{"formula": "rhombohedral Ba3Lu4O9", "sg": "No. 155", "case": "Lu-on-Ba antisite, site 3a at 0 0 0, in the growth that favours it most", "xc": "r²SCAN with HSE06 band edges", "remark": "The perfect crystal gains by a distortion that a defect or a carrier set off in another calculation, so it is probably unstable at 0 K, and these numbers are for the undistorted form; From another starting structure this defect rearranged the whole cell, so a lower form exists, its energies are upper limits, and its levels may be wrong", "energy of formation for net charge +1 with the electron chemical potential at the VBM [eV]": -1.82, "energy of formation for net charge 0 with the electron chemical potential at the VBM [eV]": 2.26}
{"formula": "monoclinic Cu2Mn3NiO8", "sg": "No. 12", "xc": "r²SCAN+U", "incompressibility [GPa]": 119}
{"formula": "tetragonal LuMg2Sr", "sg": "No. 123", "xc": "DFT-PBEsol", "c33 [GPa]": 40.56, "c44 [GPa]": 27.05, "isotropically averaged Drude plasma energy [eV]": 3.770, "intraband plasma energy for polarisation parallel to the basal plane [eV]": 4.093, "Drude plasma frequency for light polarized along c [eV]": 3.022, "ρ0λ averaged over transport directions [10⁻¹⁶ Ω m²]": 12.77}
{"formula": "Ag2Al", "sg": "Cmmm", "xc": "hybrid DFT (HSE06)", "volume [Å^3/atom]": 16.7}
{"formula": "tetragonal CoFeMgP2", "sg": "No. 119", "xc": "DFT (r2SCAN)", "colour parameter L*": 73, "a* coordinate in CIELAB color space": 6, "color parameter b*": 13, "C* (CIELAB color)": 15}
{"formula": "Sc3RhGa3Ge2", "sg": "P-62m", "xc": "DFT (r2SCAN)", "colour parameter L*": 76, "a* coordinate in CIELAB color space": 3, "color parameter b*": -4, "C* (CIELAB color)": 5}
{"formula": "monoclinic CsH6N2Te", "sg": "No. 15", "xc": "r²SCAN+rVV10", "Re εr at 633 nm wavelength": 2.8, "optical dielectric constant (imaginary part, 633 nm)": 0.11}
{"formula": "C11H10Cl2CuIN2S2", "sg": "P-1", "xc": "r²SCAN+rVV10", "average QTAIM charge of Cl [e]": -0.25}
{"formula": "Pb5S2I6", "sg": "C2/m", "case": "on the r2SCAN+rVV10 structure", "xc": "DD-r²SCANH with spin-orbit coupling", "calculated Eg [eV]": 2.26, "experimental value": "band gap = 1.73 eV (diffuse reflectance)"}
{"formula": "cubic HoInPt4", "sg": "No. 216", "xc": "DFT (r2SCAN)", "wavelength of the dip in reflectivity [nm]": 700, "reflectivity at the dip wavelength [%]": 52}
{"formula": "orthorhombic ordered Cd0.5Zn0.5Se", "sg": "No. 31", "case": "Se-on-Cd antisite", "xc": "r²SCAN+rVV10 with HSE06 band edges", "remark": "further charges may be stable", "free-to-bound emission linewidth at 300 K (hole capture in charge state -2) [eV]": 0.38}
{"formula": "Rb2K2ZnAs2", "sg": "R-3m", "xc": "r²SCAN+rVV10", "volume [Å^3/atom]": 37.6}
{"formula": "monoclinic BaBiCuSe3", "sg": "No. 11", "xc": "r²SCAN+rVV10 and r²SCAN", "frequency of the most intense IR-active phonon [cm^-1]": 109, "absolute infrared intensity of the most intense band [km/mol]": 428, "total infrared intensity [km/mol]": 1671, "highest polar LO phonon frequency [cm^-1]": 192}
{"formula": "orthorhombic Ac2BaN4Ti", "sg": "No. 63", "xc": "DFT (r2SCAN)", "formation energy from the elements [eV per atom]": -1.36}
{"formula": "tetragonal Pb2SnSrTe4", "sg": "No. 123", "xc": "DD-RSH-CAM", "calculated Eg [eV]": 0.80}
{"formula": "orthorhombic LiSc2Te3", "sg": "No. 71", "xc": "r²SCAN+rVV10", "calculated band gap with SOC [eV]": 0.00}
{"formula": "BaAu2S2", "sg": "I41/amd", "xc": "r²SCAN+rVV10", "Ba 5p orbital occupancy per atom": 6.0, "barium 5p band centre (filled states only, valence band top at zero) [eV]": -12.45, "Au 5d orbital occupancy per atom": 9.6, "gold 5d band centre (filled states only, valence band top at zero) [eV]": -2.95, "S 3p orbital occupancy per atom": 5.0, "sulfur 3p band centre (filled states only, valence band top at zero) [eV]": -2.79}
{"formula": "a-O66.67Si33.33", "case": "substitutional Ge impurity at the Si site", "xc": "hybrid DFT (HSE06)", "remark": "this method failed its lab check; a learned potential made the glass; HSE06 spreads holes too much in silica", "standard deviation of the (0/-1) trap level above EV among sites [eV]": 0.12, "standard deviation of the (-1/-2) trap level above EV among sites [eV]": 0.49, "standard deviation of the (0/-2) trap level above EV among sites [eV]": 0.28}
{"formula": "rhombohedral N4Y5", "sg": "No. 166", "xc": "rVV10", "lowest zone-center optical phonon frequency (negative if imaginary) [cm^-1]": 63.35}
{"formula": "orthorhombic HfO2", "sg": "No. 29", "xc": "DFT (r2SCAN)", "cohesion energy calculated with SO coupling [eV per atom]": 7.68, "experimental value": "HfO2 (monoclinic, P21/c): cohesive energy = 7.6959 eV per atom (0 K)"}
{"formula": "orthorhombic Hg2RbSe4Tl", "sg": "No. 23", "xc": "hybrid DFT (HSE06)", "calculated Eg [eV]": 1.98}
{"formula": "cubic FeNbRuSn", "sg": "No. 216", "xc": "DFT (r2SCAN)", "wavelength of the dip in reflectivity [nm]": 560, "reflectivity at the dip wavelength [%]": 50}
{"formula": "Sn2ICl3", "sg": "C2/m", "case": "119Sn Mössbauer spectrum", "xc": "r²SCAN+rVV10", "mean isomer shift δ with respect to CaSnO3 or SnO2 [mm/s]": 3.96}
{"formula": "orthorhombic B2Cr2Ir", "sg": "No. 71", "xc": "DFT (r2SCAN)", "plasma energy ħω_p [eV]": 3.73, "Fermi-surface rms average of vF [×10⁵ m/s]": 3.48, "bulk resistivity × electron mean free path [×10⁻¹⁶ Ω m²]": 13.9, "minimum plasma frequency [eV]": 2.62, "ωp,max [eV]": 4.80, "resistivity scaling figure of merit ρλ for the best axis [×10⁻¹⁶ Ω m²]": 9.90}
{"formula": "monoclinic KNa2O3PS", "sg": "No. 8", "xc": "DFT (r2SCAN)", "avg. Bader vol. (K) [Å3]": 20.2, "avg. Bader vol. (Na) [Å3]": 9.0, "avg. Bader vol. (P) [Å3]": 4.3, "avg. Bader vol. (O) [Å3]": 18.3, "avg. Bader vol. (S) [Å3]": 33.7}
{"formula": "monoclinic AgCNO", "sg": "No. 11", "xc": "r²SCAN+rVV10", "formation energy relative to the convex hull [meV atom⁻¹]": 241, "energy of cohesion [eV per atom]": 4.92, "density [g cm⁻³]": 4.44, "experimental value": "density = 4 g/cm³ (293 K)"}
{"formula": "Mg2Ge3O8", "sg": "C2/m", "case": "holes", "xc": "HSE06 + spin-orbit coupling", "Seebeck coefficient α for a doping density of 1e+18/cm³ at 300 K [μV/K]": 781, "Seebeck coefficient α for a doping density of 1e+19/cm³ at 300 K [μV/K]": 583, "Seebeck coefficient α for a doping density of 1e+20/cm³ at 300 K [μV/K]": 385, "Seebeck coefficient α for a doping density of 1e+21/cm³ at 300 K [μV/K]": 194}
{"formula": "orthorhombic O2Sr", "sg": "No. 62", "case": "+0.8% biaxial strain in the (001) plane", "xc": "hybrid DFT (HSE06)", "calculated lowest direct band-gap energy E_dir [eV]": 4.774, "median optical excitation energy [eV]": 11.66}
{"formula": "cubic CuGaNiTi", "sg": "No. 216", "xc": "DFT (r2SCAN)", "remark": "metallic, and in good metals electrons carry most of the heat", "B/G": 2.98, "longitudinal sound velocity vL [km s⁻¹]": 5.61, "transverse wave speed cT [km s⁻¹]": 2.70, "average elastic wave velocity vm [km s⁻¹]": 3.03, "Debye characteristic temperature [K]": 386, "κ_min [W/(m·K)]": 1.1}
{"formula": "Nb3FeRu2", "sg": "Cmmm", "xc": "DFT (r2SCAN)", "electronic DOS at the Fermi energy [per eV per atom]": 0.55}
{"formula": "trigonal ordered Cd0.5Hg0.25Zn0.25Te", "sg": "No. 156", "case": "+2.25% shear strain between [0001] and [11-20]", "xc": "DFT-PBEsol", "lowest zone-center optical phonon frequency (negative if imaginary) [cm^-1]": 19.43}
{"formula": "cubic FeGeIrMo", "sg": "No. 216", "xc": "rev-vdW-DF2", "remark": "not the ground state", "formation energy from the elements [eV per atom]": -0.04}